At the r2SCANh level, Ag$_{15}$ScInP$_{15}$N$_{32}$ [I$\bar{4}$] shows a density of 6.22 g/cm³ and an energy relative to competing phases of 169 meV atom⁻¹. At the r2SCAN level, Y$_{3}$O$_{3}$Se [R$\bar{3}$] (at 300 K) shows a κ$_{L}$ along a of 11 W m-1 K-1, a lattice thermal conductivity κ$_{l}$ in the b direction of 11 W m-1 K-1 and a phonon thermal conductivity parallel to c of 7.8 W m-1 K-1. At the r2SCAN+rVV10 level, Cs$_{3}$Nb$_{2}$Br$_{9}$ [P6$_{3}$/mmc] shows an E$_{hull}$ of 0.0 meV atom⁻¹, an E$_{coh}$ per atom of 3.65 eV/atom and a density of 4.67 g/cm³. At the r2SCAN level, Na$_{6}$(PO$_{4}$)$_{2}$·H$_{2}$O [C2/c] shows a C46 of 0.3 GPa. At the PBEsol level, BaSrAl2Ga2O8 [P-3] shows a volume of 14.0 Å^3/atom. At the r2SCAN level, Mg$_{2}$HfO$_{4}$ [C2/m] shows a pressure derivative of the band gap of 22.0 meV/GPa, a calculated band-gap deformation potential dE_g/d ln V of -3.10 eV, a calculated V(∂E$_{g}$^dir/∂V) of -3.10 eV and an inverse volume compressibility of 141 GPa. At the r2SCAN level, ScAuO$_{2}$ [R$\bar{3}$m] (remark: doubtful: two programs disagree under PBEsol) shows an average electron effective mass of 0.63 mₑ. According to r2SCAN, anhydrous calcium tartrate [C222$_{1}$] has a mean force-constant self-term for Ca of 122 N/m, a mean force-constant self-term for H of 234 N/m, a mean force-constant self-term for C of 818 N/m and a mean force-constant self-term for O of 446 N/m. According to HISS, TaTi$_{3}$C$_{2}$N$_{2}$ [I4/mmm] has a volume of 9.8 Å^3/atom. According to r2SCAN, Eu$_{2}$ScNbO$_{7}$ [Imma] has an average Eu Bader charge of 2.09 e, an average Sc Bader charge of 2.13 e, an average Nb Bader charge of 2.91 e and an average O Bader charge of -1.32 e. According to r2SCAN-L, Ti6NbAl5 [P2/m] has an electronic density of states near the Fermi level (within about 0.4 eV) of 0.828 states/eV per atom. According to r2SCAN + spin-orbit coupling, La$_{2}$GeI$_{2}$ [R$\bar{3}$m] (remark: The undoped crystal's own electrons and holes change the coefficient by 10 μV/K or more up to 10¹⁹ per cm³ at 600 K and up to 10²⁰ at 900 K, and the second set's often at heavier doping and lower temperature too. Those values, of which some even have their sign reversed, hang on the gap, and on giving electrons and holes the same relaxation time. r2SCAN usually makes a gap too narrow. HSE06 gives these bands a gap of 0.60 eV) has an intrinsic carrier density at room temperature of 2.7e+15 cm^-3, an intrinsic carrier density at 600 K of 1.7e+18 cm^-3 and an intrinsic carrier density at 900 K of 1.9e+19 cm^-3. According to r2SCAN+rVV10, Ag$_{2}$Ti$_{2}$P$_{2}$S$_{11}$(101) surface [Pnma] (2 S termination above AgS) has a perpendicular relaxation of the outermost sulfur atoms away from the slab's central plane of 0.02 Å. At the PBEsol level, MgCo$_{2}$Sn [P4/mmm] shows an elastic stiffness c13 of 120.4 GPa, an elastic stiffness c33 of 187.1 GPa, an elastic stiffness c44 of 99.43 GPa, a Poisson's ratio (Voigt–Reuss–Hill average) of 0.277, a speed of sound (longitudinal, polycrystalline) of 5.563 km s⁻¹ and a transverse sound velocity v$_{t}$ of the polycrystalline aggregate of 3.092 km s⁻¹. At the r2SCAN+rVV10 level, Co(BC$_{4}$N$_{4}$)$_{2}$·2H$_{2}$O [C2] shows a pressure derivative of the band gap of -16.8 meV/GPa, a calculated band-gap deformation potential dE_g/d ln V of 0.37 eV, a calculated V(∂E$_{g}$^dir/∂V) of 0.44 eV, a d(log moment)/d(log volume) of -0.01 and an inverse volume compressibility of 21.8 GPa. According to PBEsol, bcc elemental magnesium has a volume of 22.4 Å^3/atom. Experiment gives Mg (P63/mmc) a volume of 23.24 Å³/atom (diffraction).